Simulation summary

crystal  space group  system  method  remark  computed band gap [eV]  experiment
hexagonal Ca$_2$TeS  P6$_3$/mmc, no. 194  -  HSE06 hybrid DFT  -  2.12  -
tetragonal GeSi$_3$(110) surface  I$\bar{4}$2d, no. 122  15.5 Å layer with hydrogen surface passivation  HSE06 hybrid DFT  -  1.44  -
cubic TiFe$_4$Ir  F$\bar{4}$3m, no. 216  +2.4% uniaxial strain parallel to [001]  PBEsol+DMFT  -  0.00  -
hexagonal ZrCu$_3$  P6$_3$/mmc, no. 194  -  HSE06 hybrid DFT  -  0.00  -
cubic Ag$_3$BiO$_4$  P$\bar{4}$3n, no. 218  -  HSE06 hybrid DFT  -  0.00  -
orthorhombic RbCu$_2$TaTe$_4$  Ama2, no. 40  -  DD-RSH-CAM with spin-orbit coupling  -  2.14  -
tetragonal IrCu$_2$Ga  P4/mmm, no. 123  -  DFT-LDA  -  0.00  -
orthorhombic Zr$_4$RuCu  Cmmm, no. 65  (100) in-plane biaxial strain of +0.5%  HISS  -  0.00  -
AgYAl4  Immm  -  HSE06 hybrid DFT  -  0.00  -
cubic AgSnSb  F$\bar{4}$3m, no. 216  -  HSE06 hybrid DFT  -  0.00  -
orthorhombic Bi$_3$ScO$_7$  C222$_1$, no. 20  -  GW (G0W0@HSE06)  -  0.26  -
orthorhombic La$_2$STe$_2$(110) surface  Cmc2$_1$, no. 36  8.7 Å slab  HSE06 hybrid DFT  -  1.81  -
monoclinic PdS$_2$  C2/m, no. 12  -  HSE06 hybrid DFT  -  0.86  PdS2 (Pbca): band gap = 0.7 eV
trigonal BaScAu$_2$Ga$_2$  P$\bar{3}$m1, no. 164  -  DFT-LDA  -  0.00  -
hexagonal Zr$_2$GaN  P6$_3$/mmc, no. 194  -  r2SCAN meta-GGA  -  0.00  -
cubic Fe$_6$AlSnC$_2$  Fm$\bar{3}$m, no. 225  -  optB86b-vdW+SOC  -  0.00  -
monoclinic Ag$_2$UV$_2$Se$_6$  C2/m, no. 12  -  HSE06 hybrid DFT  -  0.85  -
rhombohedral Sc$_2$(CN$_2$)$_3$  R$\bar{3}$c, no. 167  -  GW (G0W0@r2SCAN)  -  5.57  -
tetragonal Zn$_2$GaPN$_4$  I$\bar{4}$, no. 82  -  GW (G0W0@r2SCAN)  -  4.13  -
scheelite LiYF$_4$  -  -  HSE06 hybrid DFT  -  10.33  band gap = 10.0 eV (scheelite)
monoclinic PbHgTi$_2$O$_6$  C2/c, no. 15  -  r2SCAN meta-GGA  -  2.68  -
tetragonal Zr$_6$AuAg(100) surface  I4/mmm, no. 139  11.2 Å slab  GAM  -  0.00  -
PbMnWO6  P312  spins up-down-up-down  HSE06 hybrid DFT  -  2.07  -
SrCu3O4  Pm-3n  -  HSE06 hybrid DFT  -  2.27  -
orthorhombic Co$_3$Ni$_2$Rh  Fddd, no. 70  -  HSE06 hybrid DFT  -  0.00  -
Ta3Au2  I4/mmm  -  GGA-PBEsol  doubtful: it relaxed to a cell whose proportions differ from the given one's by over 8%  0.00  -
αII-VO(PO$_4$)  -  -  HSE06 hybrid DFT  -  3.65  -
cubic SrNiO$_3$  -  -  AM05+U  -  0.00  -
monoclinic Y$_5$PSe$_5$  C2/m, no. 12  -  HSE06 hybrid DFT  -  0.00  -
orthorhombic Pb$_2$SnSe$_3$  Pmmn, no. 59  in the unit cell of Pb$_2$SnS$_3$  r2SCAN meta-GGA  -  0.00  Pb2SnSe3 (alloy, Fm-3m): band gap = 0.1 eV (film, doped, 2 K, infrared Landau-level magneto-spectroscopy)
orthorhombic Zr$_2$BN  Cmcm, no. 63  -  HSE06 hybrid DFT  -  0.00  -
monoclinic La$_2$ScInO$_6$  P2$_1$/c, no. 14  -  HSE06 hybrid DFT  -  5.94  -